Computed values

Crystal; Symmetry; System; Functional; Remark; net spin moment [μB/atom]; observed
Co2Rh4Be3Al2; I4mm; -; r2SCAN; -; 0.00; -
MoFePt6; P4/mmm; -; r2SCAN; -; 0.00; -
Rb2Ac2PaSe6; C2/m; -; r2SCAN+rVV10; -; 0.09; -
CsAsF4; P21; -; PBE0; -; 0.00; -
Pt3WO6; R-3; -; r2SCAN; -; 0.00; -
C7H14CuN4S2; P21; -; r2SCAN+rVV10; -; 0.04; -
Y2Ni3RuP4; P-4m2; -; r2SCAN; -; 0.05; -
SrHCl; P4/nmm; -; r2SCAN+rVV10; -; 0.00; -
ScCo2Ag; P4/mmm; -; HSE06; doubtful: it relaxed to a cell whose proportions differ from the given one's by over 8%; 0.70; -
KYCu2P2; P-3m1; -; r2SCAN+rVV10; -; 0.00; -
MgMnZn2N; P4/mmm; -; LAK; not the ground state; 0.76; -
NbReSSe3; P3m1; -; r2SCAN+rVV10; doubtful: the cells may be in different spin or electronic states, so their differences needn't come from the stated change; 0.01; -
C14 Laves phase TiFe2; P63/mmc; -; r2SCAN; -; 1.14; -
VPd5As; P4/mmm; -; HSE06; doubtful: the cell isn't fully relaxed; 0.31; -
alpha-MoO3; Pnma; -; r2SCAN+U; -; 0.00; -
GeSi2As3; P63/mcm; -; r2SCAN+rVV10; -; 0.00; -
CdGaON; Pca21; -; r2SCAN+D4; -; 0.00; -
Zr4TiZn3; P4/mmm; -; r2SCAN; -; 0.00; -
VNiAu; I4mm; -; r2SCAN; -; 0.00; -
V6Cr3Mn; P21/m; -; r2SCAN; -; 0.00; -
CsK2P2; C2/m; -; r2SCAN+rVV10; -; 0.10; -
W2FeB2; P4/mbm; -; MS-B86bl; -; 0.37; -
CoPdNi2; R3m; -1.2% biaxial strain in the (0001) plane; r2SCAN; -; 0.93; -
Ba2FeAuN; P4/mmm; -; PBEsol; -; 0.07; -
YFeB; P4/nmm; at 8 GPa; PBEsol; doubtful; 0.10; -
KLaTe2; R-3m; -; HSE06+D3; -; 0.00; -
ordered NbTe0.5S1.5; Pm; -; r2SCAN+rVV10; -; 0.00; -
C15 LaPt2; Fd-3m; -; r2SCAN; -; 0.00; -
NiCr2SnO6; R3; -; HSE06; -; 0.40; -
YCo4Si; P-6m2; -; r2SCAN; -; 0.93; YCo4Si (hexagonal CaCu5-type, P6/mmm): saturation moment per atom = 0.4483 μB (powder, 5 K, SQUID magnetisation)
Cs2Ag2PaTe4; C2/m; -; r2SCAN+rVV10; -; 0.00; -
Zr4C2SCl3; P-3m1; -; r2SCAN; -; 0.00; -